Simulation summary

Calculations on BiTeO4 in C2/c, no. 15 with r²SCAN yield a volume per atom of 14.5 Å3/atom.

With BEEF-vdW, we obtain for ordered MgS0.2Se0.8 in I4/mmm, no. 139 (biaxially strained by +1.5% in the (001) plane) a volume per atom of 20.9 Å3/atom.

With r²SCAN, we obtain for Ba3Au4Al2 in C2/m a volume per atom of 28.0 Å3/atom.

With r²SCAN+SOC, we obtain for InGeTe2 in R-3m, no. 166 (-0.5% [1-100] uniaxial strain) a volume per atom of 28.3 Å3/atom.

Calculations on V5Pt4Ga in P4/mmm, no. 123 with r²SCAN yield a volume per atom of 14.2 Å3/atom.

Calculations on Ta3Ru in P4/mmm, no. 123 with r²SCAN yield a volume per atom of 16.8 Å3/atom.

Calculations on MoRu in Pm-3m with HISS yield a volume per atom of 14.7 Å3/atom.

With r²SCAN, we obtain for VMoP2 in P-3m1, no. 164 a volume per atom of 13.8 Å3/atom.

Calculations on GaAlV2O6 in R3, no. 146 with r²SCAN+U yield a volume per atom of 9.7 Å3/atom.

With r²SCAN, we obtain for NbMo4Ir5 in P4/mmm, no. 123 a volume per atom of 15.0 Å3/atom.

Calculations on YPd2In4 in P4/mmm, no. 123 with r²SCAN yield a volume per atom of 21.7 Å3/atom.

With PET-OMat-S (machine-learned potential), we obtain for VWB2 in Imm2, no. 44 a volume per atom of 10.7 Å3/atom.

With HSE, we obtain for cubic Nb3Sn (+1% [111] uniaxial strain) a volume per atom of 18.4 Å3/atom. In experiments on unstrained Nb3Sn (Pm-3n), the volume is 18.33 Å³/atom (diffraction).

Calculations on Y2Sc2CSb2 in I4/mmm, no. 139 with r²SCAN yield a volume per atom of 22.6 Å3/atom.

Calculations on LaRhIn2 in Cmcm, no. 63 with r²SCAN yield a volume per atom of 23.2 Å3/atom. In the lab, it shows a volume of 22.85 Å³/atom (diffraction).

Calculations on HfMnGe in Pnma, no. 62 with r²SCAN yield a volume per atom of 16.5 Å3/atom.

Calculations on Ti2Ga3 in Fdd2, no. 43 with r²SCAN yield a volume per atom of 15.6 Å3/atom. Experiment gives Ti2Ga3 (P4/m) a volume of 15.84 Å³/atom (diffraction).

Calculations on NaLi5H4At2 in C222, no. 21 with optB88-vdW yield a volume per atom of 16.4 Å3/atom.

Calculations on VMoSi3Ge in Cm, no. 8 (biaxially strained by +3% in the (100) plane) with GGA-PBEsol yield a volume per atom of 14.0 Å3/atom.

With r²SCAN+rVV10, we obtain for UBrClF in R3m, no. 160 a volume per atom of 24.8 Å3/atom.

With HSE, we obtain for Cu2ZnPbS2Se2 in Fmm2, no. 42 a volume per atom of 22.4 Å3/atom.

With r²SCAN, we obtain for LiGd2RuO6 in P21/c, no. 14 a volume per atom of 11.5 Å3/atom.

With r²SCAN+U, we obtain for Li2CdFeCl6 in P1 a volume per atom of 20.7 Å3/atom.

Calculations on Ta4OTe9I4 in C2/c, no. 15 with r²SCAN+rVV10 yield a volume per atom of 32.5 Å3/atom. In experiments on Ta4OTe9I4 (C2/c), the volume is 31.80 Å³/atom (298 K, diffraction).